Calculated properties

crystal & symmetry & case & observed & functional & remark & result \\
\hline
Ti6GaN & R-3 & - & - & r²SCAN & - & volume 15.2 Å³ per atom \\
tetragonal CrPd$_{9}$Te$_{2}$ & P4/mmm, no. 123 & - & - & r²SCAN & - & per-atom electron population of the occupied Te(5p) states 3.8; Te 5p-band center vs. E$_{F}$ (occupied states) -5.40 eV \\
hexagonal Mg$_{2}$Ge$_{3}$O$_{8}$ & P6$_{3}$mc, no. 186 & temperature: 300 & - & r²SCAN & - & largest eigenvalue of κ$_{lat}$ (r2SCAN, phonon BTE, T = 300 K) 15.51 W m-1 K-1; average lattice thermal conductivity κ$_{L}$ at 300 K without isotope scattering (Boltzmann transport equation, r2SCAN) 13.79 W m-1 K-1; four-phonon scattering rate of heat-carrying phonons normalized to their total rate at 300 K (Boltzmann equation, r2SCAN functional) 2.1 %; Λ$_{50}$ at 300 K (phonon BTE, r2SCAN) 61.5 nm; r2SCAN phonon thermal conductivity in the a direction at 300 K from Boltzmann transport theory 15.51 W m-1 K-1; κ$_{ph}$(300 K) parallel to b from the Peierls–Boltzmann equation at the r²SCAN level 15.51 W m-1 K-1 \\
tetragonal SrCo$_{2}$GeP & I4mm, no. 107 & - & - & r²SCAN & - & density of states N(E) averaged over approximately E$_{F}$ ± 0.2 eV 0.462 states/eV per atom; Drude plasma energy ħω_p averaged over directions 3.431 eV; Drude ħω_p (ab-plane component) 3.779 eV; c-axis Drude plasma frequency 2.599 eV; direction-averaged resistivity scaling figure of merit (ρ$_{0λ}$) 18.44 10⁻¹⁶ Ω m²; resistivity–mean free path product in the basal plane 15.68 10⁻¹⁶ Ω m² \\
tetragonal Al$_{4}$MnPd$_{5}$ & P4/mmm, no. 123 & - & - & HSE & not the ground state & spin polarisation near the Fermi level -5.80 %; largest local magnetic moment (spin contribution) 4.513 μB \\
tetragonal Mo$_{5}$CrGa$_{2}$ & P-4m2, no. 115 & - & - & r²SCAN & - & real part of the dielectric function at 633 nm 2.5; imaginary dielectric function ε$_{2}$(633 nm) 36 \\
rhombohedral BaAu$_{2}$In & R-3m, no. 166 & - & - & optB88-vdW & - & density of states N(E) averaged over approximately E$_{F}$ ± 0.4 eV 0.534 states/eV per atom \\
tetragonal Sr$_{2}$NiPt$_{3}$Al$_{4}$ & P-4m2, no. 115 & (101) surface plane, terminated by half a plane of Sr, with PtAl beneath and, on the other side, terminated by half a plane of Sr, with NiAl beneath & - & r²SCAN & - & average surface energy 1.19 J/m²; isotropic part of the mean tensile surface stress 0.9 N/m \\
orthorhombic TlPdPuSe$_{3}$ & Cmcm, no. 63 & - & - & r²SCAN+rVV10 & - & magnetic moment per atom 0.00 μ_B/atom \\
Na2LiIrCl6 & R3 & - & - & r²SCAN & - & calculated minimum direct band gap with spin-orbit coupling 2.45 eV \\
monoclinic VRh$_{2}$Pt$_{8}$ & C2/m, no. 12 & - & - & r²SCAN & - & per-atom electron population of the occupied V(3d) states 3.7; V 3d-band center vs. E$_{F}$ (occupied states) -2.53 eV; per-atom electron population of the occupied Rh(4d) states 8.2; Rh 4d-band center vs. E$_{F}$ (occupied states) -2.70 eV; per-atom electron population of the occupied Pt(5d) states 8.9; Pt 5d-band center vs. E$_{F}$ (occupied states) -3.74 eV \\
LaAgIn2 & Cmcm & (010) surface, ending in Ag over 2 In & - & r²SCAN & - & specific surface energy 0.74 J/m² \\
orthorhombic titanium dioxide & Pnma, no. 62 & - & TiO2 (anatase, I41/amd): electron mass = 1 m_e (single crystal), electron mass = 1 m_e (smallest effective mass, slightly oxygen-deficient) & r²SCAN & - & electron effective mass along b 1.8 m₀; m$_{e}$*[100] 3.7 m₀; electron m* (∥ c) 4.9 m₀ \\
tetragonal ordered Zr$_{3}$In$_{0.75}$Ga$_{0.25}$ & P4/mmm, no. 123 & - & - & r²SCAN & metallic, and in good metals electrons carry most of the heat & Pugh's ductility index (B/G) 1.83; v$_{l}$ 4.93 km s⁻¹; v$_{t}$ 2.77 km s⁻¹; average acoustic velocity 3.08 km s⁻¹; Debye temperature θ$_{D}$ 328 K; κ$_{min}$ 0.75 W m-1 K-1 \\
PbSb2O6-type calcium metaantimonate & P-31m, no. 162 & wavelength: 193, thickness: 2000, diameter: 80, bias: 5, gap: HSE06, bands: semilocal & - & AMSET (on r²SCAN's bands) & - & μ$_{n}$ (photodiode) 68.4 cm²/(V s); μ$_{h}$ (photodiode) 1.6 cm²/(V s) \\
monoclinic BaAgAl & C2/m, no. 12 & - & - & r²SCAN & - & density of states at the Fermi level 0.61 per eV per atom \\
tetragonal BaZr$_{2}$Bi$_{2}$ & I4/mmm, no. 139 & - & - & r²SCAN+rVV10 & - & elastic stiffness constant C$_{11}$ 80.1 GPa; elastic stiffness constant C$_{12}$ 46.4 GPa; elastic stiffness constant C$_{13}$ 32.6 GPa; elastic stiffness constant C$_{33}$ 71.4 GPa; elastic stiffness constant C$_{44}$ 31.8 GPa; elastic stiffness constant C$_{66}$ 25.1 GPa \\
tetragonal Ca$_{3}$ZnON$_{2}$ & P4/mmm, no. 123 & - & - & HSE06 + SOC & - & intrinsic charge-carrier density (n$_{i}$, 900 K) 2.5e+16 cm^-3 \\
monoclinic terbium tantalate & P2/c, no. 13 & hole carriers & - & HSE & - & thermoelectric power (TEP) at 900 K with doping of 1e+18 per cubic centimetre 800 μV/K; thermoelectric power (TEP) at 900 K with doping of 1e+19 per cubic centimetre 602 μV/K; thermoelectric power (TEP) at 900 K with doping of 1e+20 per cubic centimetre 406 μV/K; thermoelectric power (TEP) at 900 K with doping of 1e+21 per cubic centimetre 227 μV/K \\
monoclinic Ca$_{2}$NiCu & P2$_{1}$/m, no. 11 & - & - & r²SCAN & metallic, and in good metals electrons carry most of the heat & Pugh's ductility index (B/G) 1.87; v$_{l}$ 4.45 km s⁻¹; v$_{t}$ 2.48 km s⁻¹; average acoustic velocity 2.77 km s⁻¹; Debye temperature θ$_{D}$ 292 K; κ$_{min}$ 0.66 W m-1 K-1 \\
hexagonal gallium & P6$_{3}$/mmc, no. 194 & - & - & r²SCAN & - & magnetic moment per atom 0.00 μ_B/atom \\
monoclinic Cr$_{2}$VTe$_{4}$ & C2/m, no. 12 & (20-1) surface plane, Te-terminated, with Cr, Te and V beneath & - & r²SCAN & - & μ$_{loc}$ (topmost Cr atoms) 3.46 μB; μ$_{loc}$ (topmost V atoms) 2.39 μB \\
tetragonal Cs$_{2}$HfI$_{2}$Br$_{4}$ & I4/mmm, no. 139 & - & - & HSE & - & calculated E$_{g}$ 3.61 eV \\
monoclinic C$_{4}$H$_{8}$CuN$_{4}$O$_{8}$ & C2/c, no. 15 & (100) surface plane, H$_{2}$O$_{3}$-terminated, with N and O beneath, from the bulk band edges & - & HSE & - & E$_{vac}$ − E$_{VBM}$ 8.17 eV \\
tetragonal CaScAu$_{4}$ & P4/mmm, no. 123 & - & - & TM & - & density of states N(E) averaged over approximately E$_{F}$ ± 0.2 eV 0.466 states/eV per atom \\
half-Heusler GdPdBi & - & - & Néel temperature = 13.2 K (from the heat capacity and magnetisation, on a single crystal), Curie-Weiss temperature = -49.6 K (from the magnetic susceptibility, on a single crystal) & r²SCAN+rVV10 & - & antiferromagnetic ordering temperature 16 K; magnetic ordering temperature in the mean-field approximation 22 K; Weiss constant θ -44 K; energy width of the spin-wave spectrum 2.0 meV; highest magnon speed 1.2 km s⁻¹ \\
perovskite gadolinium orthogallate & - & T = 300 K & - & r²SCAN & - & cubic anharmonic force as a percentage of the harmonic force at classical thermal displacements 14; % of heat-carrying phonon scattering from 4ph processes 5; percent of lattice heat conduction due to interband phonon tunneling 7 \\
triclinic C$_{20}$H$_{20}$N$_{6}$O$_{8}$Zn & P-1, no. 2 & - & - & r²SCAN+rVV10 & - & ∂E$_{g}$/∂p -73.9 meV/GPa; calculated volumetric deformation potential of the energy gap 1.49 eV; K 20.1 GPa \\
scheelite-type strontium molybdate & I4$_{1}$/a, no. 88 & zinc substitutional on molybdenum, 1-in-8 replacement & - & r²SCAN+rVV10 & - & cell spin magnetic moment 4 μB; largest local magnetic moment (spin contribution) 0.808 μB \\
ScTiCu4ZnAl & P4/mmm & - & - & r²SCAN & - & Sc-site V$_{zz}$ -0.26 ×10²¹ V/m²; η of the EFG at Sc 0.00; magnitude of C$_{Q}$(Sc) 1.38 MHz; highest nuclear quadrupole resonance frequency of scandium 0.296 MHz; Ti-site V$_{zz}$ 0.07 ×10²¹ V/m²; η of the EFG at Ti 0.00 \\
C10H14CdN4O4 & P-1 & (001) surface, ending in H over H and H, from the bulk band edges & - & HSE & - & E$_{vac}$ − E$_{VBM}$ 6.56 eV \\
orthorhombic Hf$_{6}$RhZn$_{5}$ & Immm, no. 71 & - & - & r²SCAN & - & ħω_p (intraband, unscreened) 2.29 eV; smallest eigenvalue of the unscreened plasma frequency tensor 2.18 eV; lowest plasmon energy 15.29 eV; solar absorptance α$_{s}$ (opaque) 43 %; daylight transmission at 10 nm thickness 21 %; width of the energy range where the principal components of Re ε differ in sign 0.00 eV \\